{"formula": "GaAlO3", "sg": "P6_3/mmc, no. 194", "xc": "DFT (r2SCAN)", "calculated VBM–CBM gap [eV]": 4.0, "observed": "GaAlO3 (alloy, R-3c): band gap = 6.45 eV (film, XPS energy-loss onset)"}
{"formula": "Ga0.65In0.35TaO4", "sg": "P2/c, no. 13", "case": "chemically disordered alloy", "xc": "hybrid DFT (HSE06)", "calculated VBM–CBM gap [eV]": 5.2}
{"formula": "AsSb", "sg": "P2_1/m, no. 11", "xc": "HSE06+D3(BJ)", "calculated VBM–CBM gap [eV]": 0.0, "observed": "AsSb (R3m): band gap = 0 eV (metallic, no gap)"}
{"formula": "BeZnSe2", "sg": "I-42d, no. 122", "xc": "DFT-PBEsol", "calculated VBM–CBM gap [eV]": 2.5}
{"formula": "Y2RhGe3", "sg": "Pmm2, no. 25", "xc": "DFT (r2SCAN)", "calculated VBM–CBM gap [eV]": 0.0}
{"formula": "zinc-blende magnesium telluride", "case": "under uniaxial strain of -1.5% in the [111] direction", "xc": "DFT (r2SCAN)", "calculated VBM–CBM gap [eV]": 3.0, "observed": "unstrained MgTe (zincblende, F-43m): band gap = 3.4 eV (direct, low temperature)"}
{"formula": "Ga5P2As2Sb", "sg": "C2, no. 5", "xc": "DFT-PBEsol", "calculated VBM–CBM gap [eV]": 0.8}
{"formula": "YRh2Sn", "sg": "Fm-3m, no. 225", "xc": "DFT (r2SCAN)", "calculated VBM–CBM gap [eV]": 0.0}
{"formula": "In4NSb3", "sg": "Pmm2", "xc": "HSEsol", "calculated VBM–CBM gap [eV]": 0.0}
{"formula": "FePd6Pt", "sg": "P4/mmm, no. 123", "xc": "hybrid DFT (HSE06)", "calculated VBM–CBM gap [eV]": 0.0}
{"formula": "C8H11FeO5", "sg": "P2_1/m, no. 11", "xc": "hybrid DFT (HSE06)", "calculated VBM–CBM gap [eV]": 3.6}
{"formula": "HfGa2-type TiAl2", "case": "ε_biax = +1.5% in the (001) plane", "xc": "PBEsol+DMFT", "calculated VBM–CBM gap [eV]": 0.0}
{"formula": "MgSe0.244S0.756", "sg": "F-43m, no. 216", "case": "chemically disordered alloy", "xc": "hybrid DFT (HSE06)", "calculated VBM–CBM gap [eV]": 4.2}
{"formula": "Sc2SiTe", "sg": "R-3m, no. 166", "xc": "HSE03+SOC", "calculated VBM–CBM gap [eV]": 0.0}
{"formula": "Pb2Nb2O3(SeO3)4", "sg": "C2/c", "xc": "hybrid DFT (HSE06)", "calculated VBM–CBM gap [eV]": 3.9, "observed": "Pb2Nb2O3(SeO3)4 (monoclinic): band gap = 3.15 eV"}
{"formula": "Ag2TeS3", "sg": "Cc, no. 9", "xc": "hybrid DFT (HSE06)", "calculated VBM–CBM gap [eV]": 2.0}
{"formula": "Sc2FeZn4Ge2", "sg": "I4/mmm, no. 139", "case": "in the Sc2FeAl4Ge2 lattice", "xc": "HISS", "calculated VBM–CBM gap [eV]": 0.0}
{"formula": "GeIrTe", "sg": "P2_1, no. 4", "xc": "hybrid DFT (HSE06)", "calculated VBM–CBM gap [eV]": 1.0}
{"formula": "Hg2Al3GaTe8", "sg": "C2, no. 5", "xc": "TASK", "calculated VBM–CBM gap [eV]": 2.0}
{"formula": "ScWN3", "sg": "P21/m", "xc": "HSEsol", "calculated VBM–CBM gap [eV]": 2.5}
{"formula": "YCoSb2", "sg": "P4/nmm", "case": "(101) surface, 7.8 Å film", "xc": "v2-sregTM", "calculated VBM–CBM gap [eV]": 0.0}
{"formula": "SrCu2CdSn", "sg": "Cm, no. 8", "case": "treated as non-magnetic", "xc": "DFT (r2SCAN)", "calculated VBM–CBM gap [eV]": 0.0}
{"formula": "NaCa6Ni3O12", "sg": "C2", "xc": "r²SCANh", "calculated VBM–CBM gap [eV]": 1.9}
{"formula": "Sb2CrS6", "sg": "C2/m, no. 12", "case": "2D sheet, layer count 2", "xc": "BEEF-vdW", "calculated VBM–CBM gap [eV]": 0.0}